Computed values

Within PBEsol, tetragonal ordered Hf0.5Zr0.5C (I4_1/amd, #141) is found to have a lattice constant a of 4.637 Å, a lattice constant c of 9.277 Å, a density of 9.779 g/cm³ and a mean distance to the nearest neighbour of 2.310 Å.
In the lab, Na (Im-3m) shows an electron–phonon coupling constant of 0.16 (empirical, from tunnelling, Tc and specific heat). Within r²SCAN, bcc sodium is found to have an electron-phonon coupling constant λ of 0.162 and an electrons' mean free path at 300 K of 47.62 nm.
Within a relaxation time of 10 fs in r²SCAN with spin-orbit coupling, Tl2PtCl6 (Fm-3m) (temperature: 600, doping: 21) is found to have a peak power factor with electrons at 600 K for 10 fs of 23.5 μW/(cm K²) and a peak power factor with holes at 600 K for 10 fs of 40.6 μW/(cm K²).
CsAgCdTe2 (P21/c) was studied in r²SCAN+rVV10, where its density equals 6.08 g/cm³, its energy above competing phases equals 25 meV/atom and its cohesive energy equals 2.76 eV/atom.
Within r²SCAN, tetragonal Ti5ON4 (I4/mmm, #139) is found to have a volume of 9.5 Å³/atom.
D022 niobium trialuminide was studied in PBEsol, where its phonon-limited resistivity at 300 K along the best direction equals 19.58 μΩ cm, its ratio of the highest to the lowest resistivity by direction equals 1.22, its resistivity at 300 K of a square wire 8 nm wide equals 71.8 μΩ cm and its product of density and phonon-limited resistivity at 300 K equals 101.7 μΩ cm g/cm³.
When AlSb (F-43m) at ambient pressure is measured, the bulk modulus is 59.3 GPa (single crystal, 300 K). Within PBEsol, zinc blende aluminum antimonide (under an applied pressure of 2 GPa) is found to have a bulk modulus of 63 GPa.
Na7Cr2Cl11 (C2) was studied in r²SCAN+U, where its density equals 2.28 g/cm³ and its energy above competing phases equals 54 meV/atom.
Within PBE+D3(BJ), a nanosheet of monoclinic Hf2ZrSe6 (C2/m, #12) (1 monolayer) is found to have a cleavage energy of 0.43 J/m2.
When Na2TeO3 (P21/c) is measured, the formation enthalpy is -1003 kJ/mol. monoclinic sodium tellurite (P2_1/c, #14) was studied in r²SCAN+rVV10, where its formation energy equals -1.63 eV/atom.
Within r²SCAN, LiCr2O4 (Fd-3m) is found to have a density of 4.23 g/cm³, an energy above competing phases of 15 meV/atom, a cohesive energy of 5.17 eV/atom and a states at Fermi level of 0.56 per eV per atom.
hexagonal Au2AgSn (P-6m2, #187) was studied in r²SCAN, where its volume equals 21.7 Å³/atom.
In experiments on CdSe (P63mc), the volume is 28.05 Å³/atom (diffraction). hexagonal cadmium selenide was studied in PBE, where its volume equals 30.1 Å³/atom.
Within WC, tetragonal lanthanum nickel borocarbide (I4/mmm, #139) is found to have a density of states within about 0.2 eV of the Fermi level of 0.373 states/eV per atom.
Within optB86b-vdW, monoclinic Ta2Te3 (C2/m, #12) is found to have a density of 9.44 g/cm³, an energy above competing phases of -13 meV/atom and a states at Fermi level of 0.47 per eV per atom.
the Sr-doped Ga17In19N36 layer with a thickness of 10 nm was studied in VASP (PBE), where its level above the valence edge equals 0.4096 eV, its log10 of the SRH lifetime equals -4.28 s and its log10 of the internal quantum efficiency at 10 A/cm² equals 1.90 %.
Within anisotropic Eliashberg theory in r²SCAN, CaYAl2Si2 (P-6m2) is found to have a superconducting temperature by anisotropic Eliashberg theory in r2SCAN of 1.8 K.
CsSn2I4Cl (I4/mcm) was studied in r²SCAN, where its electron mass in the lightest direction equals 0.50 mₑ, its electron mass in the heaviest direction equals 39.79 mₑ, its density-of-states mass of the electrons equals 1.51 mₑ, its electrons' distance to the next band at their edge equals 0.07 eV, its electrons' least distance to the next band, among the states near their edge equals 0.07 eV and its hole mass in the lightest direction equals 1.46 mₑ.
Within PBEsol with the coupling to phonons, cubic AcAu (Pm-3m, #221) is found to have a Sommerfeld coefficient γ of 4.91 mJ/(mol K²).
Within PBE, the (110) surface of RuCoAl2 (P4/mmm) (4.1 Å film) is found to have a work function of 4.71 eV.
Within r²SCAN, hexagonal KAuTe (P6_3/mmc, #194) is found to have a density of 6.42 g/cm³, an energy above competing phases of -49 meV/atom and a cohesive energy of 2.95 eV/atom.
Experiment gives TiO2 (P42/mnm) a surface ionisation energy of 7.36 eV (single crystal, (001) face, photoelectron spectroscopy). Within r²SCAN, a (001)-oriented surface of titanium dioxide(B) (12.5 Å thin film) is found to have a surface ionization energy of 7.22 eV.
hexagonal Hf2Ti2Cu3 (P6/mmm, #191) was studied in r²SCAN, where its formation energy equals -0.11 eV/atom.
cubic ordered Mg0.5Zn0.5Ir (Fm-3m, #225) was studied in r²SCAN, where its volume equals 14.1 Å³/atom.
Within PBEsol, on the structure from optB86b-vdW, monoclinic barium iodate (Cm, #8) is found to have an electronic permittivity in PBEsol of 3.78.
KGaH4 (Pnma) was studied in r²SCAN, where its density equals 2.11 g/cm³, its energy above competing phases equals -51 meV/atom and its cohesive energy equals 2.43 eV/atom.
Within HSE06, trigonal ordered ZnS0.5Se0.5 (P3m1, #156) (biaxially strained by +1.6% in the (0001) plane) is found to have a computed band gap of 2.63 eV.
Within r²SCAN, cubic Fr2HfCl6 (Fm-3m, #225) is found to have an electronic permittivity by r2SCAN of 2.76.
monoclinic Rb3Co2O5 (Cm, #8) was studied in r²SCAN+U, where its formation energy equals -1.34 eV/atom.
Within r²SCAN, wolframite-type indium tantalate is found to have a density of 8.24 g/cm³, an energy above competing phases of -58 meV/atom and a cohesive energy of 6.25 eV/atom.
orthorhombic MgZr2O5 (Cmcm, #63) was studied in PBEsol, where its longest distance from Mg to its first shell of neighbours equals 2.252 Å.
Experimentally, CsH (Fm-3m) has a density of 3.42 g/cm³ (rock salt, direct determination) and a cohesive energy of 82 kcal/mol, or 1.78 eV per atom. rock salt cesium hydride (Fm-3m, #225) was studied in r²SCAN+rVV10, where its density equals 3.58 g/cm³, its energy above competing phases equals 6 meV/atom and its cohesive energy equals 1.85 eV/atom.